When a sheet of Hf2Se3S3 is calculated with GGA-PBE, the frequency of the lowest Γ-point optical mode (negative values denote imaginary frequencies) is 21.19 cm-1.

When TaMoB₄ (space group P6/mmm, No. 191) is calculated with r²SCAN, the current spin polarization (I_maj − I_min)/(I_maj + I_min) is 0.0 %, the minimum plasma energy ħω_p over all directions is 6.99 eV, the ω_p (maximum over directions) is 7.17 eV, the bulk resistivity times mean free path, ρ_0λ is 7.2 10⁻¹⁶ Ω m², the ρ × λ (best axis) is 7.1 10⁻¹⁶ Ω m² and the ρλ along the worst axis is 7.3 10⁻¹⁶ Ω m².

We ran r²SCAN on TiBe (space group Cmcm, No. 63) and found that its V/N is 13 Å³ per atom.

We ran r²SCAN on RbRu₂P₂ (space group I4/mmm, No. 139) and found that its D_calc is 5.41 g/cm³, its decomposition energy (negative if stable) is -91 meV/atom, its E_coh is 4.76 eV atom⁻¹ and its density of states at the Fermi level is 0.44 per eV per atom.

When GeAsS (space group P3̄m1, No. 164) is calculated with r2SCAN+D4, the D_calc is 4.63 g/cm³ and the density of states at the Fermi level is 0.019 per eV per atom.

When TiMo3S4Te4 (space group P3m1) is calculated with vdW-DF-cx, the average DOS within approximately ±0.4 eV of the Fermi level is 0.379 states/eV per atom.

We ran r²SCAN on BaB2O3F2 (space group P321) and found that its D_calc is 4.71 g/cm³ and its E_coh is 6.24 eV atom⁻¹.

When Cs₃Fe₃O₂Cl₈ (space group Imm2, No. 44) is calculated with r2SCAN+U, the net magnetic moment μ is 0.0 μ_B/atom.

When LiBiCl₄ (space group I4₁/a, No. 88) is calculated with r2SCAN+rVV10, the formation energy is -1.5 eV atom⁻¹.

We ran r2SCAN+U on NaLiCrO3 (space group Fddd) and found that its maximum local moment m_max is 1.71 Bohr magnetons, its J_s is 0.00 T and its lowest energy among non-FM spin configurations, referenced to FM is -8 meV per magnetic atom.

When CaRu₂P₂ (space group I4/mmm, No. 139) is calculated with r²SCAN, the D_calc is 6.24 g/cm³, the decomposition energy (negative if stable) is -160 meV/atom, the E_coh is 5.32 eV atom⁻¹ and the density of states at the Fermi level is 0.25 per eV per atom.

We ran GFN1-xTB (tight binding) on zinc-blende aluminium arsenide (remark: without LO-TO splitting) and found that its highest optical phonon frequency at Γ is 338 cm-1. When it is measured, the highest zone-centre phonon is 363 cm⁻¹ (zinc blende, Raman).